DFT results

Q: What does r2SCAN+rVV10 give for K4CdP2 (R-3m) (remark: without LO-TO splitting)?
A: The top zone-centre optical mode is 349 1/cm.
Experimentally, K4CdP2 (R-3m) has a highest zone-centre phonon of 355 cm⁻¹ (powder, far-infrared absorption).

Task: estimate the PBEsol+DMFT at 600 K with a fixed double counting, paramagnetic result for DyFeGe2 (#11) (remark: 4f levels left out; 4f moments left out).
Answer: PM-state E_gap (DMFT) 0.0 eV, mass renormalisation factor within DMFT 1.4, γ_DMFT per f.u. 6.9 mJ/(mol K²), DMFT instantaneous local magnetic moment 1.79 μ_B and DMFT persistent local moment 0.5 μ_B

Q: What does LDA give for InGaPBi (P3m1)?
A: The density of states within about 0.4 eV of the Fermi energy is 0.280 states/eV per atom.

Q: What does QSGW with the vertex give for NaLiV2O6 (#146)?
A: The fundamental gap from vertex-corrected quasiparticle self-consistent GW is 4.41 eV and the minimum direct band gap from QSGW with vertex corrections is 4.68 eV.